Task: give the experimental result for Li2O (anti-fluorite, Fm-3m, Z = 4, 298 K).
Answer: volume of the unit cell 98.06 Å³, or 8.17 Å³ per atom

Q: What volume of the unit cell has been measured for GaFeO3 (alloy, R3c, hexagonal axes, 30 atoms per cell, neutron powder diffraction)?
A: 297.6 Å³, or 9.92 Å³ per atom.

Task: give the experimental result for Sm (Sm type, R-3m, hexagonal axes, 9 atoms per cell, 298 K).
Answer: volume of the unit cell 299 Å³, or 33.22 Å³ per atom

Task: give the experimental result for BiOCl (tetragonal, P4/nmm, 6 atoms per cell, powder, XRD).
Answer: volume of the unit cell 111.7 Å³, or 18.62 Å³ per atom

Q: What volume of the unit cell has been measured for Ba2Co9O14 (R-3m, hexagonal axes, 75 atoms per cell, 293 K, diffraction)?
A: 812.8 Å³, or 10.84 Å³ per atom.

Q: What volume of the unit cell has been measured for Na4UC3O11 (Cc, 76 atoms per cell, 298 K, diffraction)?
A: 963.6 Å³, or 12.68 Å³ per atom.

Q: What volume of the unit cell has been measured for Mn2O3 (bixbyite, Ia-3, Z = 16)?
A: 830.6 Å³, or 10.38 Å³ per atom.

Task: give the experimental result for TiNiGe (Pnma, Z = 4, powder, experimental cell quoted from ICSD 53862).
Answer: volume of the unit cell 167.2 Å³, or 13.93 Å³ per atom

Task: give the experimental result for SnO2 (P42/mnm, Z = 2, diffraction).
Answer: volume of the unit cell 71.48 Å³, or 11.91 Å³ per atom

Task: give the experimental result for CrHgPb2O6 (P-1, Z = 2, 293 K, diffraction).
Answer: volume of the unit cell 331.2 Å³, or 16.56 Å³ per atom

Task: give the experimental result for DyAl2Si2 (P-3m1, Z = 1, diffraction).
Answer: volume of the unit cell 99.64 Å³, or 19.93 Å³ per atom

Q: What volume of the unit cell has been measured for KH5RuC6NCl3O5 (P-1, 44 atoms per cell, 200 K, diffraction)?
A: 638.5 Å³, or 14.51 Å³ per atom.